First-principles data

DFT-PBEsol predicts that CeCuAl (P6̄2m) has a cell length a of 6.833 angstrom and a c of 4.219 angstrom. Measurements on it find a = 7.176, c = 4.198 Å.

r²SCAN + spin-orbit coupling gives GaTe (R3m) (remark: The undoped crystal's own electrons and holes change the coefficient by 10 μV/K or more up to 10¹⁸ per cm³ at 600 K and up to 10¹⁹ at 900 K, and the second set's often at heavier doping and lower temperature too. Those values hang on the gap, and on giving electrons and holes the same relaxation time. r2SCAN usually makes a gap too narrow. HSE06 gives these bands a gap of 0.87 eV) an intrinsic S at 600 K of -58 μV K⁻¹ and an intrinsic S at 900 K of -66 μV K⁻¹.